compound & space group & case & functional & volume per atom [Å³/atom] & expt. \\
\hline
AgZrO(PO$_4$) & C2/c & - & DFT (r2SCAN) & 13.3 & - \\
C$_5$H$_5$ClIN & P2$_1$/m & -2.25% uniaxial strain along [001] & r2SCAN+D3(BJ) & 13.9 & unstrained C5H5ClIN (P21/m): volume 14.63 Å³/atom (295 K, diffraction) \\
Sc$_2$WN$_4$ & Pmma & - & DFT (r2SCAN) & 12.7 & - \\
Tl2ThBr6 & P2_1/c, monoclinic & - & r2SCAN+rVV10 & 35.4 & - \\
Zr$_3$Fe & Cmcm & - & EAM (force field) & 19.2 & volume 20.09 Å³/atom (diffraction) \\
RhZrTe4 & P21/m & - & r2SCAN+rVV10 & 28.0 & - \\
Cu$_2$HfP$_2$ & P$\bar{3}$m1 & - & PET-OMAD-S (machine-learned potential) & 14.9 & - \\
Na$_3$TaSe$_3$S & Cm & - & DFT (PBEsol) & 30.7 & - \\
V3Ni2Pd2As4 & Pm & - & DFT (r2SCAN) & 15.2 & - \\
NaCu$_2$O$_3$ & Pmmn & - & DFT (r2SCAN) & 11.9 & - \\
Mg$_6$Pd$_2$In & Immm & - & DFT (r2SCAN) & 20.3 & - \\
AlB2-type yttrium diboride & - & - & r2SCAN+rVV10 & 12.1 & volume 12.12 Å³/atom (diffraction) \\
Ca2Cu(PO4)2 & P-1 & - & r2SCAN+U & 12.9 & - \\
In$_2$Ga$_2$AlAs$_5$ & R3m & - & r2SCAN+SOC & 25.0 & - \\
LiYRhSb & F$\bar{4}$3m & - & r2SCAN+rVV10 & 18.0 & - \\
LaAg$_2$Al$_2$ & I4/mmm & - & DFT (LDA) & 20.3 & - \\